Simulation summary

* Th2AcPS4 (space group P21/c): r2SCAN+rVV10 atomic volume 24.3 Å³/atom
* Li2CrMoO4 (space group R-3m): r2SCAN+U ρ_calc 4.98 g/cc, formation energy ΔEcp relative to the most competing phases 19 meV per atom
* PdMnGe (space group P-62m): GGA-PBE net magnetization 1.10 μ_B/atom; vs measured: net moment = 1.17 μB/atom (at 6 K)
* TlNa3F6 (space group P21/c): r²SCAN formation enthalpy -2.61 eV/atom